DFT results

Holes in BeZnSi2As4 (I-4, tetragonal) was studied in HSE06 + spin-orbit coupling, where its (S²σ/τ)_max at T = 300 K equals 8.9 ×10¹⁰ W/(m K² s), its (S²σ/τ)_max at T = 600 K equals 34 ×10¹⁰ W/(m K² s) and its (S²σ/τ)_max at T = 900 K equals 68 ×10¹⁰ W/(m K² s).

Within r2SCAN+rVV10, amorphous Sn56Mg23Zn16W5 oxide (remark: a learned potential made the glass) is found to have a density of 5.894 g/cm^3, a Young's modulus E of 114.622 GPa, a mean cationic coordination number ⟨CN⟩ of 5.407, an average bond length of 2.042 Å and an E_form of -1.977 eV/atom.

Holes in Tl2CdGeTe4 (I-42m, tetragonal) was studied in HSE06 + spin-orbit coupling, where its thermopower S with 1e+18 carriers/cm³ at 600 K equals 469 uV/K, its thermopower S with 1e+19 carriers/cm³ at 600 K equals 307 uV/K, its thermopower S with 1e+20 carriers/cm³ at 600 K equals 129 uV/K and its thermopower S with 1e+21 carriers/cm³ at 600 K equals 54 uV/K.

Within the Bethe-Salpeter equation (on r2SCAN's bands), B7O6N3 (Cm) is found to have a lowest singlet exciton binding energy from the Bethe–Salpeter equation of 0.512 eV, an E(first bright exciton) − E(S1) of 42 meV, an energy difference ΔE between the first non-dark singlet state and the lowest singlet state of 0.000 meV, a first bright exciton's total oscillator strength of 3.27 per nm³ and a lowest bright exciton oscillator strength for optimally polarised light of 9.8 per nm³.

Within evGW@r2SCAN, Ba2OTe (P4/nmm, tetragonal) is found to have a calculated minimum vertical band gap of 3.251 eV. Measurements on it find an optical gap of 2.93 eV (for light polarised perpendicular to c, at an unstated temperature, by optical absorption, on a thin flake of a single crystal).

SrCuSi (P2_1/c, monoclinic) was studied in r2SCAN, where its net spin moment equals 0.00 μB/atom.

Within LDA, Ta2AgAl (I4/mmm, tetragonal) is found to have a ΔEf of -0.01 eV/atom.

Within r2SCAN, MgCu2HfTe4 (I-42m, tetragonal) (remark: doubtful) is found to have a hole eff. mass (directional harmonic avg.) of 0.962 m_e.

Within r2SCAN+rVV10, MgSb2 (Immm, orthorhombic) is found to have a nearest-neighbour Mg–Sb distance of 2.98 Å and a nearest-neighbour spacing d(Sb–Sb) of 2.98 Å.

Within r2SCAN+U, double perovskite Ca2FeTaO6 is found to have a maximum local moment m_max of 4.03 μB, a volume magnetization μ0M of 0.00 T and a min(E_non-FM) − EFM of -19 meV per magnetic atom.

Sr3Ag2Bi4 (C2/m) was studied in r2SCAN+rVV10, where its calculated fundamental gap including spin–orbit effects equals 0.00 eV.

CsLiPbCl6 (P312, trigonal) was studied in r2SCAN+rVV10, where its mh* (ab plane) equals 6.0 m_e.

KBrO3 (11-20) (R3m) covered by V3B4 (001) (Immm) was studied in r2SCAN+rVV10, where its shortest nearest-neighbor distance across the interface equals 1.84 Å and its interface dipole barrier equals 0.01 eV.

Electrons in MgHfF6 (R-3, rhombohedral) was studied in r2SCAN + spin-orbit coupling (remark: The electrons are so heavy that they may hop rather than move in bands, which the calculation assumes), where its thermopower S with 1e+18 carriers/cm³ at 300 K equals -876 uV/K, its thermopower S with 1e+19 carriers/cm³ at 300 K equals -678 uV/K, its thermopower S with 1e+20 carriers/cm³ at 300 K equals -479 uV/K and its thermopower S with 1e+21 carriers/cm³ at 300 K equals -280 uV/K.

Ti6AlP2 (P-62m, hexagonal) was studied in r2SCAN, where its Vzz(Al) equals -0.60 ×10²¹ V/m², its EFG asymmetry parameter η at the Al site equals 0.00, its absolute value of the nuclear quadrupole coupling constant of aluminum equals 2.12 MHz, its highest Al NQR frequency equals 0.636 MHz, its Vzz(P) equals 1.89 ×10²¹ V/m² and its EFG asymmetry parameter η at the P site equals 0.00.

Within r2SCAN, Mo5As4 (I4/m) is found to have a V/N of 16.9 Å^3/atom.